r2SCAN+rVV10 predicts that SrCaP₂ (space group P6̄2m, No. 189) (at 600 K) has a cubic-to-harmonic force ratio in percent at classical thermal displacements of 28, a four-phonon percentage of the total scattering rate of heat-carrying phonons of 8 and a percentage of lattice thermal conductivity from wave-like tunnelling of 8.

r²SCAN predicts that Sr₂RuIrIn₄ (space group Amm2, No. 38) has a lightness (L*) of 78, a CIELAB red-green coordinate a* of -1, a colour coordinate b* of 7 and a chroma C* of 7.

r2SCAN+rVV10 with HSE06 band edges predicts that Ga vacancy in chalcopyrite CuGaTe2 (space group I-42d) (in the growth that favours it most) (remark: further charges may be stable) has a formation energy in the 0 charge state with the Fermi level at the valence band maximum of 1.83 eV, a formation energy in the -1 charge state with the Fermi level at the valence band maximum of 1.85 eV, a formation energy in the -2 charge state with the Fermi level at the valence band maximum of 2.16 eV and a formation energy in the -3 charge state with the Fermi level at the valence band maximum of 2.79 eV.

r²SCAN gives TaIr₂Cu (space group I4/mmm, No. 139) a reflectance dip wavelength of 540 nm and a reflectivity at the dip of 45 %.

r2SCAN with spin–orbit coupling gives Bi₄SeS₅ (space group C2/m, No. 12) a r2SCAN Eg w/ SOC of 0.23 eV.

r²SCAN gives a Lu₅Pb₃(101̄2) slab (space group P6₃/mcm, No. 193) a surface energy of 1.07 J m⁻².

r2SCAN with HSE06 band edges predicts that an Al dopant on a Hf site in BaHf₂O₅ (space group C2/m, No. 12) (site 4i at 0.29 0 0.13) has a transition level ε(-/0) measured from the VBM of 0.95 eV and a transition level ε(-/0) measured down from the CBM of 4.17 eV.

r²SCAN gives Hf3PdCu2Al3 (space group P-62m) a Hf 5d partial density of states at the Fermi level per eV per Hf atom of 0.67, a Pd 4d partial density of states at the Fermi level per eV per Pd atom of 0.10, a Cu 3d partial density of states at the Fermi level per eV per Cu atom of 0.14 and an Al 3p partial density of states at the Fermi level per eV per Al atom of 0.21.

MACE-MPA-0 (machine-learned potential) predicts that InTe (space group Fm-3m) (+1.2% biaxial strain in the (111) plane) has an energy difference ΔE with respect to the unstrained lattice of 1.285 meV per atom and a mean in-plane stress (negative in compression) of 0.544 GPa.

r2SCAN+rVV10 gives tungsten sulfide selenide (space group P3̄m1, No. 164) a modulus of elasticity in shear of 40.4 GPa, an E-modulus of 97.8 GPa, a Poisson's coefficient ν of 0.21, a calculated density of 8.43 g/cm^3, a bulk modulus of 40.4 GPa and a universal anisotropy index A^U of 5.4.

HSE12s predicts that Hg3Cd3SSe5 (space group P3m1) has a calculated band gap Eg of 0.65 eV.

GGA-PBEsol predicts that LaAuZnGa₂ (space group I4̄m2, No. 119) has a lowest q = 0 optical phonon frequency ν_opt (minus sign if imaginary) of 35.80 cm⁻¹.

HSE predicts that CdIn2Cl2F2 (space group C2/m) has a calculated band gap Eg of 3.03 eV.

GGA-PBEsol predicts that Ti₃NbC₂N₂ (space group R3m, No. 160) (-4.5% uniaxial strain along [11-20]) has an electronic density of states near the Fermi level (within about 0.2 eV) of 0.352 states/eV per atom, an energy difference ΔE with respect to the unstrained lattice of 30.91 meV per atom and a σ (uniaxial, tension positive) of -22.37 GPa.

r²SCAN predicts that Pd₅Au₅Al₂ (space group C2/m, No. 12) has an interband ε2 at 3 eV of 9.2 and an interband ε2 at 5 eV of 5.5.

r2SCAN+rVV10 gives C₁₂H₁₂N₁₀O₁₀S₂Zn (space group P1̄, No. 2) a volume of 10.6 Å^3/atom. Experiment gives it a volume of 10.98 Å³/atom (293 K, diffraction).

SCAN+rVV10 gives AgAl4Si (space group P4/mmm) a volume of 17.9 Å^3/atom.

r²SCAN gives Ti₆PdSb₂ (space group P6̄2m, No. 189) an absolute value of eQV_zz/h at the antimony nucleus of 86.0 MHz and a highest Sb NQR frequency of 25.8 MHz.

r²SCAN predicts that Pt₂InSn₂ (space group P6₃/mmc, No. 194) (remark: metallic, and in good metals electrons carry most of the heat) has a B/G of 3.07, a vl of 3.85 km/s, a S-wave velocity VS of 1.84 km/s, a mean sound speed of 2.06 km/s, a Debye temperature (ΘD) of 221 K and a glass limit of κ_lat of 0.54 W/m-K.

SG4 gives Sc₂CuGa (space group P4/mmm, No. 123) a lowest q = 0 optical phonon frequency ν_opt (minus sign if imaginary) of 25.40 cm⁻¹.

r2SCAN+U predicts that La₂Mo₂O₇ (space group I4₁/a, No. 88) has an electron DOS effective mass of 1.2 mₑ, an effective density of states for electrons at T = 300 K of 3.2e+19 per cm³, a gap to the next-higher conduction band in the same spin channel of 0.46 eV, an energy of the opposite-spin conduction band minimum above the CBM of 1.34 eV, a mh of 1.9 mₑ and a valence-band density-of-states effective mass of 3.9 mₑ.

r²SCAN predicts that Y₂Pt₃CuGa₄ (space group P4̄m2, No. 115) has a Vzz(Y) of 5.22 ×10²¹ V/m², an asymmetry parameter of the electric field gradient at Y of 0.10, a Vzz(Cu) of 2.21 ×10²¹ V/m², an asymmetry parameter of the electric field gradient at Cu of 0.00, an absolute value of eQV_zz/h at the copper nucleus of 11.8 MHz and a highest Cu NQR frequency of 5.88 MHz.

r2SCAN+rVV10 with HSE06 band edges gives a rhombohedral PtCoO₂(011̄2)/orthorhombic PbZrO₃(001) stack (remark: this method failed a lab check: a barrier's change between two metals on one substrate) a Schottky barrier height for electrons of 1.62 eV and a Schottky barrier height for holes of 1.91 eV.

HSE gives an orthorhombic inverse perovskite Sr₃SiO(100) slab (3.5 Å film) a surface electron affinity χ of 2.21 eV.

HSE predicts that Sc₄PdAu₂Ga (space group R3̄m, No. 166) has an electronic density of states near the Fermi level (within about 0.4 eV) of 0.486 states/eV per atom.

r²SCAN gives Co₄NiAl₅ (space group P4/mmm, No. 123) a modulus of elasticity in shear of 119 GPa, an E-modulus of 292 GPa, a Poisson's coefficient ν of 0.23, a calculated density of 6.22 g/cm^3, a bulk modulus of 179 GPa and a universal anisotropy index A^U of 0.51.

r²SCAN predicts that Be₂TiN₂ (space group P6₃/mmc, No. 194) has a volume of 7.6 Å^3/atom.

r²SCAN gives RbCaCl3 (space group P4/mbm) a volume of 30.2 Å^3/atom.

r²SCAN gives Pd₉Pt₂Zn (space group P4/mmm, No. 123) a net magnetization of 0.19 T and an electron spin polarisation at εF of -31 %.

DFT-LDA gives Al₅P₄As (space group I4̄, No. 82) (at 1.5 GPa) a calculated minimum direct band gap of 1.770 eV.

HSE predicts that ScGaN₂ (space group Pmc2₁, No. 26) has a net magnetization of 0.00 μ_B/atom.

r2SCAN+rVV10 predicts that Cs3RbK4Cl8 (space group R-3m) has a Cl 3p orbital occupancy per atom of 5.8 and an occupied Cl 3p band center relative to the valence band maximum of -0.38 eV.